First-principles data

| crystal | space group | system | functional | remark | result | lab value |
|---|---|---|---|---|---|---|
| CaMgPtGa | C2/m | - | DFT (r2SCAN) | - | energy above the convex hull 31 meV atom⁻¹; E_coh 3.85 eV per atom; N(EF) 0.48 per eV per atom; band value of the electronic specific heat coefficient 4.56 mJ/(mol K²); crystal density 6.51 g/cc; SOC-corrected formation energy -0.759 eV per atom | - |
| monoclinic PdZr2Te4 | C2/m | - | r2SCAN+rVV10 | - | energy above the convex hull 43 meV atom⁻¹; E_coh 4.69 eV per atom; N(EF) 0.27 per eV per atom; band value of the electronic specific heat coefficient 4.41 mJ/(mol K²); crystal density 7.21 g/cc; SOC-corrected formation energy -0.907 eV per atom | - |
| Ir2NiO6 | P42/mnm | (001) surface, 9.2 Å film | PBEsol+DMFT | - | Sommerfeld parameter γ 40.635 mJ/(mol K²) | - |
| Ba3CaTi4O10 | I4/mmm | - | PBEsol+DMFT | - | Sommerfeld parameter γ 32.09 mJ/(mol K²) | - |
| cubic YFe5 | F-43m | - | DFT (r2SCAN) | - | energy above the convex hull 107 meV atom⁻¹; E_coh 4.48 eV per atom; N(EF) 1.13 per eV per atom; band value of the electronic specific heat coefficient 16.02 mJ/(mol K²); crystal density 7.06 g/cc | - |
| amorphous Ti58Ca24Si12W6 | - | - | DFT (r2SCAN) | a learned potential made the glass; the alloy has partly unmixed | N(EF) 1 per eV per atom; bare Sommerfeld coefficient 2.9 ×10⁻⁴ k_B/K per atom | - |
| trigonal ordered LaGaBr0.5Cl0.5 | P3m1 | - | r2SCAN+rVV10 | - | energy above the convex hull 11 meV atom⁻¹; E_coh 4.50 eV per atom; N(EF) 0.11 per eV per atom; band value of the electronic specific heat coefficient 0.81 mJ/(mol K²); crystal density 5.24 g/cc | - |
| hexagonal Ca5Cr3O12Cl | P6_3 | - | r2SCAN+U | - | S_vib at 50 K 36 J/(mol K); S_vib at 100 K 126 J/(mol K); S_vib at 200 K 313 J/(mol K); S_vib at 298 K 462 J/(mol K); S_vib at 600 K 777 J/(mol K); S_vib at 1000 K 1031 J/(mol K) | - |
| monoclinic Sr2IrSn2 | C2/m | - | DFT (r2SCAN) | - | energy above the convex hull 29 meV atom⁻¹; E_coh 4.10 eV per atom; N(EF) 0.58 per eV per atom; band value of the electronic specific heat coefficient 6.90 mJ/(mol K²); crystal density 7.02 g/cc; SOC-corrected formation energy -0.644 eV per atom | - |
| tetragonal CaZnPF | P4/nmm | - | DFT (r2SCAN) | - | CV at 50 K 18.8 J/(mol K); CV at 100 K 50.8 J/(mol K); CV at 200 K 81.2 J/(mol K); CV at 298 K 90.4 J/(mol K); CV at 600 K 97.2 J/(mol K); CV at 1000 K 98.8 J/(mol K) | - |
| monoclinic zirconium ditelluride (ZrTe2) | P2_1/m | - | PET-OMAD-S (machine-learned potential) | - | minimum optical phonon frequency ω_min at the Γ point (imaginary modes negative) 58.30 cm^-1; αV/3 (300 K) 11.84 ppm/K; Grüneisen parameter at 300 K 1.358; heat capacity Cp at 300 K 73.47 J/(mol K); entropy at 298.15 K 122.67 J/(mol K) | ZrTe2 (P-3m1): heat capacity = 74.1 J/(mol K) (298.15 K, low-temperature calorimetry), standard entropy = 124.2 J/(mol K) (298.15 K, low-temperature calorimetry) |
| tetragonal Co3Pt | I4/mmm | - | PBEsol+DMFT | - | Sommerfeld parameter γ 58.48 mJ/(mol K²) | - |
| a-Zr45Si29Ti20Mo6 | - | - | DFT (r2SCAN) | a learned potential made the glass | S_vib at T = 300 K 3.64 k_B per atom; zero-point energy (ZPE) 37.2 meV atom⁻¹ | - |
| tetragonal aluminum nitride (AlN) | P4_2/mnm | - | DFT (PBEsol) | - | minimum optical phonon frequency ω_min at the Γ point (imaginary modes negative) 142.6 cm^-1; αV/3 (300 K) 2.867 ppm/K; Grüneisen parameter at 300 K 0.691; heat capacity Cp at 300 K 30.72 J/(mol K); entropy at 298.15 K 21.16 J/(mol K) | AlN (P63mc): linear thermal expansion coefficient = 4.4 10⁻⁶/K (ceramic, >99.8% purity), heat capacity = 29.2 J/(mol K), standard entropy = 20.8 J/(mol K) (298 K) |
| monoclinic sodium tetrahydroxyborate (NaB(OH)4) | P2_1/c | - | r2SCAN+rVV10 | - | CV at 50 K 17 J/(mol K); CV at 100 K 46 J/(mol K); CV at 200 K 89 J/(mol K); CV at 298 K 121 J/(mol K); CV at 600 K 176 J/(mol K); CV at 1000 K 205 J/(mol K) | - |
| cubic Hg2Zn2OF6 | Fd-3m | - | DFT (r2SCAN) | - | CV at 50 K 64 J/(mol K); CV at 100 K 136 J/(mol K); CV at 200 K 212 J/(mol K); CV at 298 K 242 J/(mol K); CV at 600 K 265 J/(mol K); CV at 1000 K 271 J/(mol K) | - |
| tetragonal La2Cu4AgAl3 | P-4m2 | - | DFT (r2SCAN) | - | energy above the convex hull 84 meV atom⁻¹; E_coh 4.02 eV per atom; N(EF) 0.65 per eV per atom; band value of the electronic specific heat coefficient 15.4 mJ/(mol K²); crystal density 6.30 g/cc | - |
| triclinic EuNpO4(OH)·H2O | P-1 | - | DFT (r2SCAN) | - | energy above the convex hull 0.0 meV atom⁻¹; E_coh 5.06 eV per atom; N(EF) 0.54 per eV per atom; band value of the electronic specific heat coefficient 14.0 mJ/(mol K²); crystal density 6.39 g/cc; SOC-corrected formation energy -2.307 eV per atom | - |
| orthorhombic Ni2BiAs | Pbcm | - | DFT (r2SCAN) | - | energy above the convex hull 68 meV atom⁻¹; E_coh 3.73 eV per atom; N(EF) 0.58 per eV per atom; band value of the electronic specific heat coefficient 5.44 mJ/(mol K²); crystal density 10 g/cc; SOC-corrected formation energy -0.088 eV per atom | - |
| orthorhombic WRhIr4 | Cmmm | - | DFT (r2SCAN) | - | energy above the convex hull 26 meV atom⁻¹; E_coh 7.21 eV per atom; N(EF) 0.56 per eV per atom; band value of the electronic specific heat coefficient 7.98 mJ/(mol K²); crystal density 20.39 g/cc; SOC-corrected formation energy -0.226 eV per atom | - |
| orthorhombic Y3Ag2Ga9 | Immm | - | DFT (r2SCAN) | - | energy above the convex hull 16 meV atom⁻¹; E_coh 3.61 eV per atom; N(EF) 0.41 per eV per atom; band value of the electronic specific heat coefficient 13.6 mJ/(mol K²); crystal density 6.97 g/cc | - |
| orthorhombic Ca2InGe | Amm2 | - | DFT (r2SCAN) | - | energy above the convex hull 18 meV atom⁻¹; E_coh 3.28 eV per atom; N(EF) 0.23 per eV per atom; band value of the electronic specific heat coefficient 2.16 mJ/(mol K²); crystal density 3.99 g/cc | - |
| orthorhombic NiTeO4 | Imma | - | r2SCAN+U | - | S_vib at 50 K 6.6 J/(mol K); S_vib at 100 K 23.4 J/(mol K); S_vib at 200 K 64.2 J/(mol K); S_vib at 298 K 102.6 J/(mol K); S_vib at 600 K 190.8 J/(mol K); S_vib at 1000 K 263.4 J/(mol K) | - |
| rhombohedral Mo3N2 | R-3c | - | PBEsol+DMFT | - | Sommerfeld parameter γ 8.795 mJ/(mol K²) | - |